diyttrium trisulfide in Fddd, orthorhombic
functional: HSE
calculated band gap E_g: 2.7 eV
experiment: Y2S3 (monoclinic, P21/m): band gap 2.58 eV

Sr2Mg3Si4 in C2/m, monoclinic
functional: HSE
calculated band gap E_g: 0.0 eV

CaMgSi in P-62m
functional: HSE
calculated band gap E_g: 0.3 eV
experiment: CaMgSi (Pnma): band gap 0.26 eV (photoemission)

SrNbH5 in Pnnm
functional: HSE
calculated band gap E_g: 0.3 eV

BaSrSiO4 in P212121
functional: HSE
calculated band gap E_g: 6.6 eV

Ag3Rh3Ir6Al4 in Cm, at 8 GPa
functional: r²SCAN+SOC
calculated band gap E_g: 0.0 eV

Ag2HgSiSeS3 in Cm
functional: GW (G0W0 from r²SCAN)
calculated band gap E_g: 1.4 eV

Au4ZnGe in Fddd, orthorhombic
functional: HSE
calculated band gap E_g: 0.0 eV